Simulation summary

hybrid DFT (HSE06) gives VAu8 (I4/mmm) (remark: not the ground state) a density of states within about 0.2 eV of the Fermi energy of 0.329 states/eV per atom, a spin polarization around the Fermi energy of 4.19 % and a largest atomic spin magnetic moment of 2.648 Bohr magnetons. DFT (r2SCAN) predicts that a (11-20) film of NbPtCu (about 9 Å thick, with Ni for the outermost Cu) has a density of states within about 0.2 eV of the Fermi energy of 0.819 states/eV per atom. DFT (r2SCAN) gives Hf2CoAl8 (P4/mmm) a total DOS at the Fermi energy calculated with SOC of 0.29 per eV per atom and an E_coh (SOC) of 4.56 eV atom⁻¹. r²SCAN+rVV10 gives 1L-PdS2/1L-PtS2 an areal binding energy of 15.77 meV/Å^2, an interlayer distance of 3.183 angstrom and an interface dipole (ID) of -0.128 eV. PET-OMat-S (machine-learned potential) gives the (101) face of IrCo4Al5 (P4/mmm) (film 11.2 angstroms in thickness) a surface energy σ of 2.6 J m⁻². r²SCAN+rVV10 predicts that P63/mmc Zr(0001) on F-43m InP(111)A, fit 3 has a minimum atom–atom distance between film and substrate of 2.49 angstrom and a dipole-induced potential shift at the interface of 0.183 eV. DFT (PBEsol) gives Ti2RhAl5 (C2/m) a bulk modulus K of 127 GPa. hybrid DFT (HSE06) predicts that Gadox (Gd2O2S) has a calculated direct band gap of 4.31 eV. When it is measured, the optical gap is 4.6 eV (roughly, at an unstated temperature). hybrid DFT (HSE06) predicts that the (20-1) face of Cu2Ga2TeS3 (C2) (outermost layer Cu, subsurface S, from the bulk band edges) has a surface electron affinity χ of 3.9 eV. WC predicts that Cd4SrO5 (I4/m) has a θD from the mean sound velocity of 388.9 K. DFT (r2SCAN) gives Ac3Mg2TcO9 (P-3m1) a modulus of the Tc atomic spin moment with SO coupling of 1.11 Bohr magnetons and a net spin magnetisation including spin-orbit coupling of 2.00 μB per formula unit. DFT (r2SCAN) predicts that superhydrous phase B (Mg10Si3O14(OH)4) (Pnnm) has a H 1s orbital occupancy per atom of 0.3, a normalized first moment of the occupied H 1s projected density of states about the VBM of -5.09 eV, a Si 3p orbital occupancy per atom of 0.9, a normalized first moment of the occupied Si 3p projected density of states about the VBM of -3.81 eV, an O 2p orbital occupancy per atom of 5.3 and a normalized first moment of the occupied O 2p projected density of states about the VBM of -2.07 eV. DFT (r2SCAN) gives Y2O2(O2) (C2/m) (at 300 K) a force from third-order IFCs as % of that from second-order IFCs at classical thermal displacements of 18, a percentage contribution of four-phonon processes to the scattering of heat-carrying phonons of 4 and a percentage contribution of tunneling to thermal conductivity of 1. DFT (r2SCAN) predicts that the (001) face of LaAuO (P4/nmm) has a surface energy σ of 0.6 J m⁻². DFT (r2SCAN) gives NbCr2Pt8 (Immm) a formation enthalpy of -0.4 eV atom⁻¹. r²SCAN+U gives ZnNiF6 (R-3) a ΔE(VB1–VB2) of 0.00 eV.